Calculated properties

- Ni1 O8 S2 [No. 12]: r2SCAN+U+rVV10 C46 -1.7 GPa
- zircon-type HfSiO4, substitutional fluorine on the oxygen site neighboring a silicon vacancy: HSE06 hybrid DFT (remark: the host may rearrange around F_O–v_Si(+2); a lower state of F_O–v_Si(+2) may be missing; F_O–v_Si can rearrange into a lower defect) spin magnetic moment in the +2 charge state 3 μB
- As4 La2 Pd3 Zn1 [No. 115]: r2SCAN meta-GGA unscreened intraband plasma energy 3.19 eV, minimum Drude plasma frequency over polarization directions 2.12 eV, lowest-energy plasmon 14.55 eV, total solar absorptance of an opaque surface 47 %, visible light transmission (VLT) through a 10 nm film 27 %, hyperbolic bandwidth 0.00 eV
- Al4 O12 Sb2 Sr1 [No. 87]: r2SCAN meta-GGA principal component of the electric field gradient at the strontium site 7.97 ×10²¹ V/m², electric field gradient asymmetry η at the strontium nucleus 0.00, Sr quadrupolar coupling magnitude 58.8 MHz, highest ν_NQR(Sr) 9.80 MHz, principal component of the electric field gradient at the aluminum site 0.78 ×10²¹ V/m², electric field gradient asymmetry η at the aluminum nucleus 0.22
- C13H13N3O5 [P-1]: r2SCAN+rVV10 atomic volume 9.2 A^3/atom
- Se3 Sn1 [No. 11], at a temperature of 300 K: r2SCAN+rVV10 κ_L along a 0.97 W/m·K, phonon thermal conductivity along b 1.1 W/m·K, κ_ph ∥ c 0.72 W/m·K
- Li3 Mg1 Pd4 Zn4 [No. 8]: BLYP electronic density of states near the Fermi level (within about 0.4 eV) 0.269 states/eV per atom
- Ge1 Si3 Ti2 [No. 59], at a temperature of 300 K: r2SCAN meta-GGA frequency at 50% cumulative lattice thermal conductivity 142 cm⁻¹, frequency at 90% cumulative lattice thermal conductivity 288 cm⁻¹
- orthorhombic Bi2SiO5 [No. 36], substitutional chlorine on the oxygen site, site multiplicity 8, Wyckoff letter b, coordinates 0.25, 0.49, 0.22: r2SCAN with HSE06 band edges (remark: further charges may be stable) ZPL energy for hole capture by the 0 charge state 3.82 eV, reorganisation energy λ for hole capture by a centre of charge 0 1.16 eV, average vibrational quantum for hole capture by a center of charge 0 41 meV, lower bound on the electron–phonon coupling strength (Huang–Rhys S) for hole capture at defect charge 0 28.2, ΔE_b (classical, nonradiative hole capture, q = 0) 1.51 eV, PL peak position for radiative hole capture by the 0 charge state 2.65 eV
- Br6 K3 Na2 Rb1 [No. 12]: r2SCAN+rVV10 Na quadrupolar coupling magnitude 0.355 MHz, highest ν_NQR(Na) 0.183 MHz
- As1 Sc3 Te3 [No. 11], at a temperature of 600 K: r2SCAN+rVV10 frequency at 50% cumulative lattice thermal conductivity 45 cm⁻¹, frequency at 90% cumulative lattice thermal conductivity 105 cm⁻¹
- C28H34 [No. 2]: r2SCAN+rVV10 nearest-neighbour C–H distance 1.08 Å, shortest C–C distance 1.39 Å
- Pu1 Rb2 Sc1 Se4 [No. 10]: r2SCAN+rVV10 principal component of the electric field gradient at the scandium site 0.87 ×10²¹ V/m², electric field gradient asymmetry η at the scandium nucleus 0.53, Sc quadrupolar coupling magnitude 4.62 MHz, highest ν_NQR(Sc) 0.961 MHz
- C3 Cr2 Ta2 [No. 12]: r2SCAN meta-GGA density 10.76 g/cm³, energy above the convex hull of competing phases -1 meV per atom, cohesive energy of the solid 6.93 eV atom⁻¹, DOS at E_F 0.35 per eV per atom
- Ca1 In1 Mg1 Sc1 [No. 216]: r2SCAN meta-GGA dip position in the reflection spectrum 530 nm, reflectivity at the dip wavelength 46 %
- rock salt MgSe [No. 225]: AM05 enthalpy of formation -1.28 eV atom⁻¹ [experimental value: formation enthalpy -293 kJ/mol (powder, tabulated experimental enthalpy)]
- Mg1 Pt4 Sc2 Zn1 [No. 166]: r2SCAN meta-GGA (ρλ)_max (worst transport axis) 8.84 ×10⁻¹⁶ Ω m²
- Nb4InC2As [P-6m2]: r2SCAN meta-GGA mean atoms-in-molecules (AIM) basin volume for Nb 13.5 Å³, mean atoms-in-molecules (AIM) basin volume for In 24.0 Å³, mean atoms-in-molecules (AIM) basin volume for C 11.8 Å³, mean atoms-in-molecules (AIM) basin volume for As 19.6 Å³
- Mo3 Se3 Tl1 [No. 176]: r2SCAN meta-GGA imaginary part of the dielectric constant due to interband transitions at 0.5 eV 0.01, imaginary part of the dielectric constant due to interband transitions at 0.75 eV 0.06, imaginary part of the dielectric constant due to interband transitions at 1 eV 0.79, imaginary part of the dielectric constant due to interband transitions at 1.25 eV 0.74, imaginary part of the dielectric constant due to interband transitions at 1.5 eV 3.1, imaginary part of the dielectric constant due to interband transitions at 2 eV 4.4
- As10 Cl8 Mn7 O18 [No. 2]: r2SCAN+U+rVV10 layer exfoliation energy 15.7 meV/Å^2
- Ca1 Mn3 O12 V4 [No. 12]: r2SCAN+U total magnetic moment per atom 0.95 μB/atom
- Hf6 N15 Sc8 Zn1 [No. 160]: r2SCAN meta-GGA smallest principal value of ħω_p 0.74 eV, E_p,mid/E_p,max of the three principal plasma energies 1, flat-surface absorptance averaged over the solar spectrum 40 %, visible light transmittance of a film 10 nm thick 93 %, plasmonic quality factor −ε_1/ε_2 at 633 nm 1.84, optical reflectivity at a wavelength of 633 nm 59 %
- Y2Cu5Be2Al3 [C2/m]: r2SCAN meta-GGA total magnetic moment per atom 0.00 μB/atom
- KFeMo2O8 [P-3m1]: r2SCAN+U maximum atomic magnetic moment μ_max 4.05 μB, saturation magnetization 0.00 T, energetic preference for ferromagnetism over the lowest-lying alternative ordering -1 meV per magnetic atom
- Sr2MgZn3Ge4 [P-4m2]: r2SCAN meta-GGA enthalpy of formation -0.45 eV atom⁻¹
- Bi2 Mn1 Ti4 [No. 140]: r2SCAN meta-GGA total magnetic moment per atom 0.14 μB/atom
- As4 La3 Rh4 [No. 71]: r2SCAN meta-GGA mean atoms-in-molecules (AIM) basin volume for La 20.9 Å³, mean atoms-in-molecules (AIM) basin volume for Rh 19.9 Å³, mean atoms-in-molecules (AIM) basin volume for As 20.1 Å³
- Ir1 Lu1 Si1 [No. 62], positive charge carriers (holes): r2SCAN + spin-orbit coupling (remark: The undoped crystal's own electrons and holes change the coefficient by 10 μV/K or more up to 10²¹ per cm³ at 300 K, up to 10²¹ at 600 K and up to 10²¹ at 900 K, and the second set's often at heavier doping and lower temperature too. Those values, of which some even have their sign reversed, hang on the overlap, and on giving electrons and holes the same relaxation time. HSE06 gives these bands no gap) thermoelectric power at 300 K and a carrier density of 1e+18 cm⁻³ -5 μV/K, thermoelectric power at 300 K and a carrier density of 1e+19 cm⁻³ -5 μV/K, thermoelectric power at 300 K and a carrier density of 1e+20 cm⁻³ -5 μV/K, thermoelectric power at 300 K and a carrier density of 1e+21 cm⁻³ -5 μV/K
- Ta4 W1 [No. 87]: DFT (PBEsol) atomic volume 17.2 A^3/atom
- Ba1 Hg1 O2 [No. 182]: r2SCAN meta-GGA B_0 57 GPa
- 15R-ZnS [No. 160], uniaxial strain ε = -0.75% along [0001]: r2SCAN meta-GGA CBM effective mass 0.20 m0 [experimental value: unstrained ZnS (phase not stated): electron mass 0.27 m_e]
- Ga1 Rh1 Se3, neutral selenium vacancy (next to 1 Ga and 3 Rh) in a sheet, supercell of 20 atoms: SCAN (remark: doubtful) E_vac − E_CBM 4.49 eV